- KCaAl2F9 (C2221, Z = 12, diffraction): conventional cell volume (experimental) 2002 Å³